We ran r²SCAN+U+rVV10 on Li11Mn2Cl15 in Immm and found that its volume per atom is 18 Å³/atom.
We ran LDA on CdTe (cadmium telluride) (under biaxial strain of +2.25% in the (111) plane) and found that its volume per atom is 34 Å³/atom. Experimentally, unstrained CdTe (F-43m) has a volume of 34.01 Å³/atom (diffraction).